| compound | symmetry | system | theory | remark | result | experimental value |
|---|---|---|---|---|---|---|
| Zn3Ni2Mn4O12 | C2/c | - | r²SCAN+U | - | energy above hull 12 meV/atom; density 5.54 g/cm³ | - |
| AcAl$_{3}$Pt | I4mm | - | the bands' velocities (r²SCAN, with PBEsol's spin-orbit correction) | - | plasma energy in r2SCAN, with any correction for spin-orbit coupling 4.36 eV | - |
| Ba$_{2}$O$_{6}$SbSn | Fm$\bar{3}$m | - | TPSS | doubtful: it includes the strain energy of another functional's geometry | formation energy -2.23 eV per atom | - |
| GaMg$_{2}$N$_{4}$Sb | Pmn2$_{1}$ | lithium dopant on a magnesium site (Li$_{\mathrm{Mg}}$) | DD-RSH-CAM | further charges may be stable | transition level above valence band (+1/0) 0.36 eV; transition level below conduction band (+1/0) 2.86 eV; transition level above valence band (0/-1) 1.42 eV; transition level below conduction band (0/-1) 1.80 eV | - |
| orthorhombic SiS2 | Ibam | - | PBE+D3 | - | lattice constant a 5.407 Å; lattice constant b 9.565 Å; lattice constant c 5.527 Å | a = 5.564 Å (structure determination, on the paper's own axes) |
| Cr$_{2}$NaO$_{8}$Rb$_{3}$ | P$\bar{3}$m1 | - | r²SCAN | - | electron effective mass 8.00 electron masses | - |
| CF/In2Se3-tet van der Waals heterostructure | - | - | r²SCAN+rVV10 | - | binding energy 11.8 meV/Å²; spacing 3.08 Å | - |
| CoGe$_{3}$La | I4mm | - | HSE06 | - | calculated band gap 0.00 eV | band gap 0 eV (a metal, no gap) |
| BiSSb$_{3}$Te$_{5}$ | Pm | - | r²SCAN+D3(BJ) | - | shortest distance from Bi to its first shell of neighbours 2.945 Å; longest distance from Bi to its first shell of neighbours 3.140 Å | - |
| NdPtSi | I41md | - | r²SCAN | - | states at the Fermi level 0.66 per eV per atom | - |
| barium fluorosilicate (BaSiF$_{6}$) | R$\bar{3}$m | - | r²SCAN | - | shear modulus 29 GPa; Young's modulus 75 GPa | - |
| Ga$_{2}$Mn$_{2}$Sn | C2/m | - | r²SCAN | - | nearest neighbours (Mn–Ga) 2.53 Å; nearest neighbours (Mn–Sn) 2.68 Å | - |
| Be3In on amorphous ZrO2 | - | - | r²SCAN with HSE06 band edges | a learned potential made the glass; doubtful | hole barrier 4.221 eV | - |
| GaOY$_{3}$ | Cmcm | - | r²SCAN+rVV10 | - | largest atomic moment 0.11 μB; magnetisation 0.00 T; size of the spin polarisation at Fermi level 0.00 % | - |
| gamma-indium monoselenide | - | electrons in the conduction band | r²SCAN with spin–orbit coupling | - | highest power factor over relaxation time (300 K) 1.4 ×10¹⁰ W/(m K² s); highest power factor over relaxation time (600 K) 3.8 ×10¹⁰ W/(m K² s); highest power factor over relaxation time (900 K) 14 ×10¹⁰ W/(m K² s) | - |
| C$_{12}$H$_{16}$Cd$_{5}$Cl$_{2}$N$_{28}$O$_{2}$ | P$\bar{1}$ | - | r²SCAN+rVV10 | - | electron mass (at 11° from b) 1.4 m_e; electron mass (at 23° from the normal to the bc plane) 2.5 m_e | - |
| BaCu$_{2}$InSe$_{4}$ | I$\bar{4}$2m | - | r²SCAN+rVV10 | - | permittivity at 633 nm (ε1) 8.2; permittivity at 633 nm (ε2) 4.5 | - |
| In$_{3}$O$_{7}$V | Cmcm | - | r²SCAN with spin–orbit coupling | - | undoped conductivity over relaxation time (a, 900 K) 0.00028 ×10¹⁸ per Ω m s; undoped conductivity over relaxation time (b, 900 K) 0.00013 ×10¹⁸ per Ω m s; undoped conductivity over relaxation time (c, 900 K) 0.00047 ×10¹⁸ per Ω m s | - |
| Si$_{5}$Sn | Imm2 | -3% uniaxial strain along [001] | LDA | - | volume 21.6 Å³ per atom | - |
| Cu$_{4}$Ga$_{2}$Sr$_{3}$ | C2/m | - | r²SCAN | - | elastic constant (C11) 81.0 GPa; elastic constant (C12) 21.0 GPa; elastic constant (C13) 30.3 GPa; elastic constant (C22) 120 GPa; elastic constant (C23) 37.7 GPa; elastic constant (C33) 76.6 GPa | - |
| Ni2RhAl3 | P4/mmm | - | r²SCAN | - | nearest neighbours (Ni–Al) 2.49 Å; nearest neighbours (Rh–Al) 2.57 Å | - |
| As$_{2}$Ga$_{4}$InSb$_{3}$ | Imm2 | +2% biaxial strain in the (001) plane | r²SCAN | - | lattice constant a 4.346 Å; lattice constant b 21.78 Å; lattice constant c 5.926 Å; density 5.379 g/cm³; mean distance to the nearest neighbour 2.564 Å; shortest distance from As to its first shell of neighbours 2.474 Å | - |
| barium telluride (BaTe) | P6$_{3}$/mmc | - | HSE06 | - | calculated band gap 2.05 eV | - |
| AuCa$_{2}$IrN | P4/mmm | - | r²SCAN | metallic, and in good metals electrons carry most of the heat | bulk over shear modulus 1.93; longitudinal sound speed 4.32 km/s; transverse sound speed 2.39 km/s; mean sound speed 2.67 km/s; Debye temperature 297 K; minimum lattice thermal conductivity 0.71 W/(m K) | - |